Computed values

[LDA] CsScS2 in P63/mmc: cell volume per atom = 24.1 Å³ per atom
[PBEsol] ZrVP in I4/mmm: cell volume per atom = 15.0 Å³ per atom [measured: ZrVP (Pnma): volume 15.39 Å³/atom (diffraction)]
[r²SCAN] h-ditungsten trinitride: cell volume per atom = 11.5 Å³ per atom
[r²SCAN+rVV10] Rb7BiO2 in Cmmm: cell volume per atom = 35.7 Å³ per atom
[MACE-MPA-0 (machine-learned potential)] Cs-Na-Bi compound Cs3Na3Bi2 in P3m1: cell volume per atom = 48.4 Å³ per atom
[PET-OMat-S (machine-learned potential)] Ca-Cu compound Ca2Cu in Pnma: cell volume per atom = 28.8 Å³ per atom
[PBEsol] Zr5C4N in Immm: cell volume per atom = 12.5 Å³ per atom
[r²SCAN+rVV10] manganese tantalum sulfide MnTaS4 in Pmn2_1: cell volume per atom = 19.1 Å³ per atom
[HSE06] La3Zn2Al in P4/mmm: cell volume per atom = 27.2 Å³ per atom
[rev-vdW-DF2] VZrS2Se2 in P-3m1: cell volume per atom = 21.2 Å³ per atom
[OFR2] chalcopyrite AgGaSe2 in I-42d: cell volume per atom = 24.3 Å³ per atom [measured: volume 24.26 Å³/atom (diffraction)]
[r²SCAN+rVV10] rubidium beryllium arsenide Rb4BeAs2 in R-3m: cell volume per atom = 37.6 Å³ per atom
[PBEsol] Mo-Nb-Rh compound Mo5NbRh2 in P-4m2: cell volume per atom = 15.2 Å³ per atom
[HISS] GeTa3C3Sn in Amm2: cell volume per atom = 16.6 Å³ per atom
[HSE06+D3(BJ)] zirconium molybdenum sulfide ZrMoS4 in R3m: cell volume per atom = 18.6 Å³ per atom
[r²SCAN] zirconium vanadium zinc carbide Zr2V4Zn3C3 in C2/c: cell volume per atom = 12.9 Å³ per atom